Computed values

crystal	space group	system	theory	remark	result
CsAlO2	Fd-3m, No. 227	pH: 7	a Pourbaix diagram (r2SCAN, with tabulated energies of ions and oxides)	-	thermodynamic driving force for aqueous decomposition at pH 7 and a potential of 1.23 V 0.37 eV per atom; mole fraction of constituent elements other than O and H leached or evolved as gas at 1.23 V, pH 7 50 %
CdAs2	I4122	-	PBE+D3	-	atomic volume 25.4 Å³/atom
SnSSe	-	2D sheet	HSE06 hybrid DFT	-	calculated bandgap 1.72 eV
Li2HgOBr2	Cmc2_1, No. 36	-	G0W0 from r2SCAN (with r2SCAN's spin-orbit coupling added)	-	calculated E_g^dir (G0W0+SOC) 4.87 eV; calculated difference between the direct and fundamental band gaps (G0W0+SOC) 0.04 eV
fcc Pd	-	at a pressure of 4 GPa	DFT (PBEsol)	-	electron-phonon coupling constant λ 0.331; conduction-electron mean free path at 300 K 8.012 nm
GaBAsSb	R3m, No. 160	+2.4% biaxial strain parallel to (0001)	DFT-LDA	-	atomic volume 20.6 Å³/atom
MnP-type CrP(001) slab	-	8.9 Å thin film	DFT (PBE)	doubtful	DOS near E_F (about ±0.2 eV) 1.178 states/eV per atom
3R-CuInO2	-	-	DFT (PBEsol)	-	electron effective mass 0.49 m_e
Na2Ti2TeO8	C2/m	-	r2SCAN+rVV10	-	atomic volume 12.7 Å³/atom
LiCuO2	C2/m, No. 12	-	DFT (PBE)	-	calculated minimum direct band gap 0.71 eV
ScInAlN3	P3m1, No. 156	[0001] axis strained uniaxially by +2%	DFT (PBEsol)	without LO-TO splitting	top zone-centre optical mode 653 cm⁻¹
TiMoCu2	P4mm, No. 99	-	optB88-vdW	-	atomic volume 14.1 Å³/atom